Cu7Zn2Ga2 in Imm2, orthorhombic by r2SCAN → Re εr at 633 nm wavelength -16, imaginary part of the dielectric constant at a wavelength of 633 nm 8.3
ordered Ba0.875Sr0.125TiO3 in I4mm, tetragonal, inner-shell 3d5/2 electrons of Ba atoms by HSE06 → binding energy below the valence band edge 772.56 eV
(100) LaHfNbN3 surface in P2_1/m, monoclinic, 5.6-Å-thick slab by PBEsol → electronic density of states near the Fermi level (within about 0.2 eV) 0.487 states/eV per atom
InTe in Cm, monoclinic by GW (G0W0 from r2SCAN) → theoretical VBM–CBM gap 1.14 eV [experiment: InTe (tetragonal TlSe-type, I4/mcm): band gap 0.4 eV (77 K, scanning tunnelling spectroscopy)]